Computed values

formula, space group, system, functional, remark, result, experiment
K2Sc2HfTe6, "C2/m, no. 12", -, r2SCAN+rVV10, -, formation enthalpy -1.34 eV per atom, -
Zr8OsRu, "P-1, no. 2", -1.6% uniaxial strain along [001], r²SCAN, -, unit cell dimension a 5.858 Å; b 5.858 Å; c-axis lattice parameter 6.516 Å; density 8.219 g/cc; ⟨dNN⟩ 2.817 Å; minimum first-shell distance around Os 2.814 Å, -
monoclinic Ga2S3, Cc, -, r²SCAN, -, highest electromechanical coupling k² in the thickness-shear mode 0.9 %; thin-film piezo coefficient e31f (max.) 0.19 C/m²; highest figure of merit for piezoelectric energy harvesting 0.5 GPa, -
PdPaF6, "P-1, no. 2", -, r2SCAN+rVV10, -, spacing between the uppermost valence band and the next one of like spin 0.43 eV; energy offset to the valence-band maximum of the other spin channel 0.50 eV, -
Ba2ScInS5, "Cmc2_1, no. 36", electrons, r2SCAN with spin–orbit coupling, -, Seebeck coefficient S at T = 300 K and doping concentration 1e+18 cm⁻³ -458 μV K⁻¹; Seebeck coefficient S at T = 300 K and doping concentration 1e+19 cm⁻³ -264 μV K⁻¹; Seebeck coefficient S at T = 300 K and doping concentration 1e+20 cm⁻³ -107 μV K⁻¹; Seebeck coefficient S at T = 300 K and doping concentration 1e+21 cm⁻³ -21 μV K⁻¹, -
6H-Ba4Ta2O9, "P6_3/m, no. 176", -, HSE, -, computed E_gap 5.59 eV, -
sodalite-type Mg4P6N12S, -, V_{S} defect, HSE, further charges may be stable, (2+/+) charge transition level above the VBM 2.15 eV; (2+/+) charge transition level below the CBM 4.20 eV; (+/0) charge transition level above the VBM 2.70 eV; (+/0) charge transition level below the CBM 3.65 eV; (0/-) charge transition level above the VBM 5.42 eV; (0/-) charge transition level below the CBM 0.93 eV, -
amorphous La0.4O0.6, -, "vanadium incorporated on the La site, mean over sites", HSE, this method missed its lab check; a learned potential made the glass, "vertical CTL (0 → +1) vs. VBM 1.81 eV; EC − Et, vertical transition 0 → +1 2.95 eV; vertical CTL (-1 → 0) vs. VBM 2.36 eV; EC − Et, vertical transition -1 → 0 2.39 eV", -
α-stannous selenide, "Pnma, no. 62", -, PBE0, -, cell volume per atom 28.0 Å3/atom, SnSe (Fm-3m): volume = 27.27 Å³/atom (diffraction)
Tl2Si2O5, R32, -, r²SCAN, -, cell volume per atom 17.6 Å3/atom, -
lithium metagermanate (Li2GeO3), "Cmc2_1, no. 36", "Li_{i} defect, in the growth that favours it most", r2SCAN with HSE06 band edges, further charges may be stable, formation energy ΔEf with the Fermi level at the center of the bandgap 0.10 eV, -
MoO(OH), P21/m, -, r2SCAN+U+rVV10, -, mean Mo spin magnetic moment including the spin polarization it induces 3 Bohr magnetons, -